Simulation summary

compound & space group & system & experimental value & theory & remark & result \\
\hline
BaZn3V2O8(OH)2 & R-3m & point defect Al(Zn) & - & r2SCAN with HSE06 band edges & further charges may be stable; By its imaginary polar vibration the perfect crystal would distort at 0 K, and these numbers are for the undistorted form & zero-phonon line for hole capture in charge state 0 3.48 eV; lattice reorganization energy λ (h⁺ capture, initial q = 0) 1.10 eV; mean phonon energy of the q → q + 1 hole-capture transition with q = 0 90 meV; lower limit of the Huang-Rhys parameter for hole capture at q = 0 12.3; classical nonradiative hole-trapping barrier (defect charge 0 before capture) 1.28 eV; luminescence peak if a centre of charge 0 captures a hole radiatively 2.38 eV \\
Hf6WSi & Pm-3 & - & - & MS-PBEl & - & electronic DOS in a window of about ±0.2 eV centered on the Fermi energy 1.542 states/eV per atom \\
GdRe4Si2 & Pnnm & - & - & r²SCAN & - & density of states at the Fermi energy 0.37 per eV per atom \\
Ba2B5O9(OH) & P2_1/c & - & volume 11.64 Å³/atom (293 K, diffraction) & r²SCAN & - & average volume per atom 12 Å3/atom \\
L12 TiPd3 & - & +3% [111] uniaxial strain & - & GGA-PBEsol & - & lowest optical-branch frequency at the BZ center (negative for an imaginary mode) 120.4 cm^-1 \\
Na6FeBr2Cl6 & Fm-3m & - & - & r2SCAN+U+rVV10 & - & E above hull 18 meV per atom; mass per unit volume 2.63 g/cm³ \\
delta-MoN & P63mc & (10-11) surface, ending in N over N and 4 Mo & MoN (phase not stated): work function 5.33 eV (capacitor top electrode material) & r²SCAN & - & work function Φ 3.8 eV \\
Zn4S2SeTe & P4/mmm & - & - & r²SCAN & - & electronic DOS in a window of about ±0.2 eV centered on the Fermi energy 0.170 states/eV per atom \\
CaCoSnO4 & Imma & - & - & r2SCAN+U & - & shortest Sn–O distance 2.05 angstrom; shortest Co–O distance 2.13 angstrom; shortest Ca–O distance 2.20 angstrom \\
Sc2HfTe4 & Cmmm & -1% equibiaxial strain in (001) & - & SevenNet-0 (machine-learned potential) & - & lowest optical-branch frequency at the BZ center (negative for an imaginary mode) -31.27 cm^-1 \\
La6Sb2AsSe3 & C2/m & - & - & r2SCAN+rVV10 & - & mean Bader atomic volume of lanthanum 23.8 Å^3; mean Bader atomic volume of antimony 41.9 Å^3; mean Bader atomic volume of arsenic 36.1 Å^3; mean Bader atomic volume of selenium 34.6 Å^3 \\
YNbO2(TeO3)2 & Cmce & - & - & r2SCAN shifted to the HSE06 gap & - & static index of refraction (electronic only) 2.10; high-frequency dielectric constant 4.41; RI at 589 nm 2.16; optical birefringence (λ → ∞) 0.153; Δn at 589 nm 0.174; Abbe number (νd) 27 \\
Fe5NiPt2 & Pbam & - & - & r²SCAN & - & magnitude of the Fe spin magnetic moment with spin-orbit coupling 3.10 μ_B; magnitude of the Ni spin magnetic moment with spin-orbit coupling 0.81 μ_B; magnitude of the Pt spin magnetic moment with spin-orbit coupling 0.38 μ_B; net spin moment with SOC 16.35 μB per formula unit \\
Rh2Pt & Pnma & (100)-oriented surface, t_film = 8.1 Å & - & PET-OMat-S (machine-learned potential) & - & E_surf 2.3 J/m² \\
Ni5AuAl6 & Cmmm & - & - & r²SCAN & - & reflectance trough wavelength 670 nm; R at the reflectance dip 33 % \\
Ca2Zn3Ga & Cm & (20-1)-oriented surface, top layer CaZn, then Zn and, on the other side, top layer CaGa, then Zn & - & r²SCAN & - & mean surface energy γ 0.73 J/m²; azimuthally averaged mean surface stress (tensile > 0) 0.6 N/m \\
C15 NaPt2 & Fd-3m & (331) surface & - & r²SCAN & - & E_surf 1.4 J/m² \\
ZrHSeBr & R3m & - & - & r2SCAN+rVV10 & - & mean Bader atomic volume of zirconium 12.3 Å^3; mean Bader atomic volume of hydrogen 5.7 Å^3; mean Bader atomic volume of selenium 29.4 Å^3; mean Bader atomic volume of bromine 28.9 Å^3 \\
La2OS2 & Cmc2_1 & T = 300 K & - & r²SCAN & - & a-axis lattice thermal conductivity of a single 100 nm grain 2.6 W/(m K); lattice thermal conductivity along the b axis within a single 100 nm grain 1.0 W/(m K); phonon thermal conductivity in the c direction inside one 100 nm grain 1.4 W/(m K) \\
Ba3Sn2 & R-3 & - & - & r²SCAN & - & bulk modulus B0 20 GPa \\
YGaO2 & P2_1/m & - & - & r²SCAN & - & mass per unit volume 5.07 g/cm³; decomposition energy (negative if stable) 272 meV per atom; cohesive energy 5.76 eV per atom; Fermi-level density of states 0.09 per eV per atom \\
Cs2Tl2PtO6 & C2/m & - & - & r²SCAN & - & bandgap (r2SCAN, SOC not included) 1.56 eV \\
Cu2InAlSe3S & P1 & - & - & HSE06+SOC & - & relaxation-time-normalized electrical conductivity of the undoped crystal at 900 K 0.00040 ×10¹⁸ per Ω m s \\
Ba3Al10GeO20 & C2/m & - & - & r²SCAN & without LO-TO splitting & highest Γ-point phonon frequency 945 cm^-1 \\
amorphous ZrO2 & - & Yb on Zr's site & - & HSE & this method failed its lab check; a learned potential made the glass & standard deviation over sites of the 0/-1 transition level above the valence band edge 0.26 eV; standard deviation over sites of the -1/-2 transition level above the valence band edge 0.23 eV \\
21R-SiC & - & - & SiC (6H, P63mc): thermal conductivity 5 W/(cm K) (300 K), thermal conductivity 490 W/(m K) (single crystal, in the basal plane, 300 K, high purity), thermal conductivity 273 W/(m K) (single crystal, along c, 300 K, semi-insulating) & r²SCAN & - & lowest optical-branch frequency at the BZ center (negative for an imaginary mode) 129.2 cm^-1; average lattice thermal conductivity at 300 K 366.3 W/(m K); phonon thermal conductivity perpendicular to the c-axis at 300 K 410.3 W/(m K); phonon thermal conductivity along the c-axis at 300 K 278.3 W/(m K); average κL at 300 K (isotopically pure) 412.5 W/(m K) \\
Ba2UO2N2 & I4/mmm & - & - & r²SCAN & - & principal component of the electric field gradient at the barium site -10.7 ×10²¹ V/m²; EFG asymmetry parameter η at the Ba site 0.00; magnitude of CQ(Ba) 60.8 MHz; highest-frequency Ba NQR line 30.4 MHz; principal component of the electric field gradient at the uranium site -9.69 ×10²¹ V/m²; EFG asymmetry parameter η at the U site 0.00 \\
TaI2Cl3 & P-1 & point defect O(Cl), chemical potentials from equilibrium with the compound's decomposition products, position 2i, (x, y, z) = (0.1, 0.78, 0.61) & - & r2SCAN+rVV10 with HSE06 band edges & - & formation energy with the Fermi level at midgap 1.70 eV \\
Ba2ZnO3 & C2/c & point defect Ca(Ba) (site 1 of 2), 1 of 8 replaced & - & DD-PBE0 & - & computed maximum gap around the Fermi energy 5.075 eV; computed E_LUMO − E_HOMO 5.075 eV \\
FePd2 & I4/mmm & germanium dissolved at low concentration & - & r²SCAN & it replaces Fe; with a chemical potential of -0.19 eV for the replaced atom & heat of solution ΔH_sol from the pure element -0.93 eV \\
Co2Ga2S5 & P6_3/mmc & - & - & r2SCAN+rVV10 & - & average volume per atom 18 Å3/atom \\
YTeO4F & C2/m & - & - & r²SCAN & - & vibrational contribution to the free energy at 50 K 62 meV per atom; vibrational contribution to the free energy at 100 K 59 meV per atom; vibrational contribution to the free energy at 200 K 47 meV per atom; vibrational contribution to the free energy at 298 K 26 meV per atom; vibrational contribution to the free energy at 600 K -76 meV per atom; vibrational contribution to the free energy at 1000 K -265 meV per atom \\